crystal, symmetry, system, functional, remark, result, observed
cubic Nb(100)/rhombohedral AgScO2(01-12) stack, -, -, r2SCAN+rVV10, -, minimum interfacial distance 2.05 angstrom; dipole-induced potential shift at the interface 0.243 eV, -
La2Mg4CoPd, Amm2, -, r²SCAN, -, elastic shear modulus 25.5 GPa; tensile modulus 65.3 GPa; Poisson ratio (ν) 0.28; density ρ 4.76 g/cm^3; hydrostatic bulk modulus 50.1 GPa; universal anisotropy index A^U 1.4, -
MnFeSb6, C2/m, -, r2SCAN+rVV10, -, V_zz at the Mn nucleus 0.60 ×10²¹ V/m²; (V_xx − V_yy)/V_zz at the Mn site 0.85; absolute value of the nuclear quadrupole coupling constant of manganese 4.78 MHz; highest-frequency Mn NQR line 1.29 MHz; V_zz at the Fe nucleus -1.27 ×10²¹ V/m²; (V_xx − V_yy)/V_zz at the Fe site 0.89, -
Nb4AlC3, P63/mmc, -, PBEsol+DMFT, -, largest lasting magnetic moment of any d shell in the paramagnetic regime 0.063 Bohr magnetons; maximum instantaneous local moment of a d shell 1.694 Bohr magnetons, -
Ca3Ga2Si3O12, Ia-3d, -, r2SCAN+rVV10, -, magnetic moment per atom 0.00 μB/atom, -
B2 CoSi, -, -, WC, -, average DOS within approximately ±0.2 eV of the Fermi level 0.897 states/eV per atom; ⟨v_F⟩ 2.544 10⁵ m/s; spin polarization ratio near the Fermi energy -56.07 %; largest local magnetic moment (spin contribution) 0.519 Bohr magnetons, -
Sc3Zr3CuTe2, P-62m, -, r²SCAN, -, C11 165 GPa; C12 73.2 GPa; C13 52.0 GPa; C33 132 GPa; C44 60.0 GPa, -
Y2HfPd9, P4/mmm, -, r²SCAN, -, mean Bader charge on yttrium atoms 1.73 e; mean Bader charge on hafnium atoms 1.85 e; mean Bader charge on palladium atoms -0.59 e, -
HfNbO4, I-4m2, -, LDA, -, average DOS within approximately ±0.2 eV of the Fermi level 0.829 states/eV per atom, -
Y3Ni4Zn2, Amm2, -, r²SCAN, -, C11 131 GPa; C12 85.2 GPa; C13 87.9 GPa; C22 130 GPa; C23 74.2 GPa; C33 132 GPa, -
ScPd6Ga2, C2/m, -, r²SCAN, -, V_zz at the Sc nucleus 1.74 ×10²¹ V/m²; (V_xx − V_yy)/V_zz at the Sc site 0.38; absolute value of the nuclear quadrupole coupling constant of scandium 9.24 MHz; highest-frequency Sc NQR line 1.95 MHz; V_zz at the Ga nucleus -1.53 ×10²¹ V/m²; (V_xx − V_yy)/V_zz at the Ga site 0.05, -
MgZnSe2, P-4m2, Zn on the Se site (Zn(Se)), DD-RSH-CAM, further charges may be stable, (4+/2+) level relative to the valence band maximum 0.80 eV; (4+/2+) level's depth below the conduction band minimum 2.93 eV; (2+/1+) level relative to the valence band maximum 2.20 eV; (2+/1+) level's depth below the conduction band minimum 1.52 eV; (1+/0) level relative to the valence band maximum 2.53 eV; donor ionization energy (1+/0) 1.19 eV, -
CrTi2O5, P-1, -, r2SCAN+U, -, largest sphere-integrated spin magnetisation 2.44 Bohr magnetons; energy of the lowest competing magnetic order relative to the lowest altermagnetic order -55 meV per magnetic atom, -
Sr4Ta2O9, P-3c1, -, r²SCAN, -, formation energy from the elements -3.23 eV atom⁻¹, -
AgV2F11, I4/mcm, -, r²SCAN, -, calculated energy gap 1.60 eV, -
Cs3U2O6(PO4), C2/c, -, r2SCAN shifted to the HSE06 gap, -, long-wavelength refractive index 1.75; high-frequency dielectric constant ε_∞ 3.07; index of refraction n for 589 nm light 1.78; birefringence Δn at long wavelengths 0.124; birefringence at 589 nm 0.137; V_d 36, -
Sr9Cu2Zn4O14, C2/m, "Al on Zn's site, site 4i at 0.39 0 0.8, in the growth that favours it most", r2SCAN with HSE06 band edges, -, defect formation energy with E_F halfway between the VBM and CBM 0.23 eV, -
NbO, Pm-3m, "under uniaxial strain of +1% in the [111] direction, other dimensions fixed", HSE06, -, average DOS within approximately ±0.2 eV of the Fermi level 0.232 states/eV per atom; ΔE vs. the undeformed cell 1.647 meV atom⁻¹; longitudinal stress in uniaxial tension (+) or compression (−) 4.403 GPa, -
Sr3LaMn4O12, Pmm2, -, r2SCAN+U, -, V_zz at the La nucleus 1.81 ×10²¹ V/m²; (V_xx − V_yy)/V_zz at the La site 0.53; absolute value of the nuclear quadrupole coupling constant of lanthanum 9.03 MHz; highest-frequency La NQR line 1.88 MHz, -
AgLi2AsS4, I-42m, -, r²SCAN, -, m_h* (harmonic average over directions) 1.284 m_e, -
SrSnP2O8, C2/m, -, PBEsol, -, atomic volume 13.3 A^3/atom, "SrSnP2O8 (C2/c): volume 13.23 Å³/atom (293 K, diffraction)"
Co4MnS8, C2/m, -, r²SCAN, -, high-frequency edge of the phonon DOS 372 cm^-1; average phonon frequency 251 cm^-1; θ_D (from mean phonon frequency) 482 K; widest gap in the phonon density of states 0 cm^-1; phonon zero-point energy E_ZP 46.8 meV atom⁻¹; isochoric specific heat capacity (298 K) 0.519 kJ/(kg K), -
Sc5InN6, P2/m, -, LDA (VWN), -, calculated minimum direct band gap 0.432 eV, -
Na2SrZrCl8, P2/m, -, r2SCAN+rVV10 shifted to the HSE06 gap, -, long-wavelength refractive index 1.73; high-frequency dielectric constant ε_∞ 2.98; index of refraction n for 589 nm light 1.76; birefringence Δn at long wavelengths 0.038; birefringence at 589 nm 0.043; V_d 28, -